Within r²SCAN, Ti3ScSi2 in Fmm2 is found to have an atomic volume of 16.5 A^3/atom.
Y2Fe2CSi2 in C2/m (at 3 GPa) was studied in GGA-PBEsol, where its atomic volume equals 14.6 A^3/atom.
Within r2SCAN0, wurtzite CdSe in P63mc is found to have an atomic volume of 28.5 A^3/atom. Experiment gives CdSe (P63mc) a volume of 28.05 Å³/atom (diffraction).
In4Ag4Sr3 in Immm was studied in r²SCAN, where its atomic volume equals 27.4 A^3/atom.
Within r²SCAN, Al4RuNi3 in P4/mmm is found to have an atomic volume of 12.2 A^3/atom.
Within r²SCAN, AlGaTa4 in P4/mcc is found to have an atomic volume of 16.9 A^3/atom.
AlCu5Pd4 in P-1 was studied in r²SCAN, where its atomic volume equals 13.1 A^3/atom.
Within r²SCAN, ZnAuZr in I4mm is found to have an atomic volume of 17.8 A^3/atom.
Within HSE, AlPd2Pt in Fmmm is found to have an atomic volume of 14.6 A^3/atom.
Within r2SCAN+D3(BJ), Ti2ZrSe6 in C2/m is found to have an atomic volume of 23.8 A^3/atom.
Within r²SCAN, Al2Rh2La in I4/mmm is found to have an atomic volume of 18.9 A^3/atom.
Within r2SCAN+U, Ga2V2O7 in C2/c is found to have an atomic volume of 11.9 A^3/atom.
Ti3MnMg2O8 in R-3m was studied in r²SCAN, where its atomic volume equals 11.0 A^3/atom.
ZrHf2Se6 in R-3 was studied in rev-vdW-DF2, where its atomic volume equals 24.9 A^3/atom.
Within GGA-PBEsol, Zn4CuCaBaGe3 in P-4m2 ((001) biaxial strain, ε = +1.5%) is found to have an atomic volume of 19.5 A^3/atom.
Within MACE-MPA-0 (machine-learned potential), MnNi2Sb in Pm-3m ((001) biaxial strain, ε = -1.2%) is found to have an atomic volume of 14.5 A^3/atom. In experiments on unstrained MnNi2Sb (Fm-3m), the volume is 13.50 Å³/atom (diffraction).